* In2Al2NSb3 (space group P-4m2): DFT-r2SCAN average DOS within approximately ±0.2 eV of the Fermi level 0.087 states/eV per atom
* BaAu2ZnGa (space group I-4m2): HSE12s average DOS within approximately ±0.2 eV of the Fermi level 0.435 states/eV per atom
* CoPd2Cu4 (space group R3m): DFT-PBEsol average DOS within approximately ±0.2 eV of the Fermi level 0.660 states/eV per atom, spin polarization near the Fermi level -43.77 %, largest on-site spin moment 1.726 Bohr magnetons
* IrAuCu2 (space group R3m): BLYP average DOS within approximately ±0.2 eV of the Fermi level 0.717 states/eV per atom, Fermi velocity averaged over the Fermi surface 4.144 10⁵ m/s
* CaPtN (space group P4_2/mmc), ε_biax = +3% in the (110) plane: DFT-r2SCAN average DOS within approximately ±0.2 eV of the Fermi level 0.282 states/eV per atom, E_strained − E_unstrained 10.09 meV atom⁻¹, average in-plane stress (σxx + σyy)/2 (tensile > 0) 3.097 GPa
* AuPd4 (space group I4/mmm): DFT-r2SCAN average DOS within approximately ±0.2 eV of the Fermi level 1.206 states/eV per atom
* Ga4Pb (space group I4/m), on the lattice of Al4Pb: optB88-vdW average DOS within approximately ±0.2 eV of the Fermi level 0.440 states/eV per atom
* Ba2HfTiRh2As4 (space group C222), in the Ba2HfTiRh2P4 lattice: DFT-PBEsol average DOS within approximately ±0.2 eV of the Fermi level 0.419 states/eV per atom
* Ag2InAuSn2 (space group P-4m2): DFT-r2SCAN average DOS within approximately ±0.2 eV of the Fermi level 0.361 states/eV per atom
* MoGe2 (molybdenum digermanide) (space group Fddd), in the TiGe2 lattice: vdW-DF2 average DOS within approximately ±0.2 eV of the Fermi level 0.377 states/eV per atom
* Zr3Cu2NiGa3 (space group P-62m): BEEF-vdW average DOS within approximately ±0.2 eV of the Fermi level 0.545 states/eV per atom
* Sr2IrZn (space group R3m): DFT-r2SCAN average DOS within approximately ±0.2 eV of the Fermi level 0.708 states/eV per atom, free-carrier plasma energy averaged over all directions 3.804 eV, free-carrier plasma energy in the ab plane 3.799 eV, Drude ħω_p (c-axis component) 3.816 eV, directionally averaged resistivity–mean free path product 16.51 10⁻¹⁶ Ω m², ρ0λ within the basal plane 17.17 10⁻¹⁶ Ω m²
* TiV2MoN4 (space group P3m1): DFT-PBEsol average DOS within approximately ±0.2 eV of the Fermi level 0.505 states/eV per atom, G_VRH 234.3 GPa, VRH-averaged elastic modulus E 572.1 GPa, elastic tensor component C11 587.0 GPa, elastic tensor component C12 198.7 GPa, elastic tensor component C13 177.2 GPa
* TaTi5C3 (space group P31m): SG4 average DOS within approximately ±0.2 eV of the Fermi level 0.894 states/eV per atom
* NbVB8 (space group C2/m), at 6 GPa: DFT (LDA) average DOS within approximately ±0.2 eV of the Fermi level 0.315 states/eV per atom
* MoTiCN (space group R3m), at 7.5 GPa: DFT-r2SCAN average DOS within approximately ±0.2 eV of the Fermi level 0.360 states/eV per atom, Fermi velocity averaged over the Fermi surface 5.619 10⁵ m/s
* hcp nickel: HSE12 average DOS within approximately ±0.2 eV of the Fermi level 0.276 states/eV per atom, spin polarization near the Fermi level -18.31 %, largest on-site spin moment 1.002 Bohr magnetons; vs observed: Ni (Fm-3m): ordered moment = 0.6 μB (for Ni, reduced to saturation at 0 K)
* Mg5NiZn4 (space group P4/mmm), (110)-oriented surface, 9.0 Å thick: DFT-r2SCAN average DOS within approximately ±0.2 eV of the Fermi level 0.369 states/eV per atom
* Ni3AuIn2 (space group P6/mmm): TPSS average DOS within approximately ±0.2 eV of the Fermi level 0.799 states/eV per atom
* W2Ru5Ag (space group Amm2): DFT-PBEsol average DOS within approximately ±0.2 eV of the Fermi level 0.784 states/eV per atom, G_VRH 158.1 GPa, VRH-averaged elastic modulus E 404.9 GPa, VRH Poisson's ratio 0.281, longitudinal sound speed in the polycrystalline material 6.004 km/s, shear sound speed (polycrystalline) 3.314 km/s
* AlB2-type ZrB2 (space group P6/mmm), -2.4% uniaxial strain along [1-100], other dimensions held: DFT-HSE06 average DOS within approximately ±0.2 eV of the Fermi level 0.080 states/eV per atom, E_strained − E_unstrained 11.86 meV atom⁻¹, uniaxial stress (tension positive) -15.93 GPa
* κ-Co3AlC (space group Pm-3m): r2SCAN+SOC average DOS within approximately ±0.2 eV of the Fermi level 0.508 states/eV per atom
* BaPdCuGa (space group R3m), ε_biax = -3% in the (0001) plane: AM05 average DOS within approximately ±0.2 eV of the Fermi level 0.625 states/eV per atom, Fermi velocity averaged over the Fermi surface 5.132 10⁵ m/s, average in-plane stress (σxx + σyy)/2 (tensile > 0) -4.496 GPa
* Hf2Pt2Co2ZnGa (space group P-4m2), at 6 GPa: vdW-DF2 average DOS within approximately ±0.2 eV of the Fermi level 0.571 states/eV per atom, largest on-site spin moment 0.000 Bohr magnetons
* GaAl2C (space group R-3m): DFT-r2SCAN average DOS within approximately ±0.2 eV of the Fermi level 0.108 states/eV per atom
* Hf3MnIr2 (space group P4/mmm), (110)-oriented surface, 4.6 Å thick: r2SCAN+rVV10 (remark: doubtful) average DOS within approximately ±0.2 eV of the Fermi level 0.880 states/eV per atom, spin polarization near the Fermi level -16.42 %
* ZrNi4Sn (space group F-43m), in the ZrNi4Zn lattice: MS-B86bl average DOS within approximately ±0.2 eV of the Fermi level 0.778 states/eV per atom
* Nb2Se3 (space group P2_1/m), in the Sb2Se3 lattice: HLE17 average DOS within approximately ±0.2 eV of the Fermi level 0.779 states/eV per atom
* Ta3V2N5 (space group P-6m2): DFT-HSE06 average DOS within approximately ±0.2 eV of the Fermi level 0.046 states/eV per atom
* Mn2B (dimanganese boride) (space group I4/mcm), uniaxial [100] strain of -3%: DFT-PBEsol average DOS within approximately ±0.2 eV of the Fermi level 0.820 states/eV per atom, E_strained − E_unstrained 11.30 meV atom⁻¹, uniaxial stress (tension positive) -13.93 GPa
* Ni5Al3 (space group Im-3m): DFT-r2SCAN average DOS within approximately ±0.2 eV of the Fermi level 0.571 states/eV per atom
* ordered Si0.5Sn0.5 (space group R-3m), uniaxial [0001] strain of +1%: DFT-HSE06 average DOS within approximately ±0.2 eV of the Fermi level 0.122 states/eV per atom